Calculated properties

DFT (r2SCAN) run on TaMnFe2C (P4/mmm) finished: atomic volume = 11 Å3/atom
DFT-PBEsol run on Ca2SiTe3Se (Amm2) finished: atomic volume = 31 Å3/atom
DFT (r2SCAN) run on Mg3Zn2Sn (P4/mmm) finished: atomic volume = 19 Å3/atom
DFT (r2SCAN) run on Ga2SiN3 (P31m) finished: atomic volume = 11 Å3/atom
DFT (r2SCAN) run on RbPbCu2F8 (I-4) finished: atomic volume = 14 Å3/atom
DFT-PBEsol run on Rb2ZnI3Cl (Immm) finished: atomic volume = 36 Å3/atom
DFT (r2SCAN) run on Ti2MnB2 (P4/mbm) finished: atomic volume = 10 Å3/atom
SCAN+rVV10 run on C3H12AlN (R3m) finished: atomic volume = 9 Å3/atom
PBE0 run on La2O2(SO4) (lanthanum oxysulfate) (C2/c) finished: atomic volume = 14 Å3/atom
GAM run on Rh3Ir (Pm-3m) finished: atomic volume = 14 Å3/atom
DFT-PBEsol run on Hf3Si5C8 (P3m1) finished: atomic volume = 12 Å3/atom
rev-vdW-DF2 run on Hf2NbSe2Te4 (P3m1) finished: atomic volume = 27 Å3/atom
DFT (r2SCAN) run on Nb2Pd4TlGa (Pmmm) finished: atomic volume = 16 Å3/atom
DFT (r2SCAN) run on Cu0.625Ag0.375AlSe2 (I-42d), statistically disordered mixed crystal finished: atomic volume = 23 Å3/atom
DFT (r2SCAN) run on PtAu3 (P4/mmm) finished: atomic volume = 17 Å3/atom
r2SCAN+D3(BJ) run on γ-TiCu, ε_biax = -3% in the (110) plane finished: atomic volume = 13 Å3/atom; vs measured: unstrained TiCu (P4/nmm): volume = 14.22 Å³/atom (diffraction)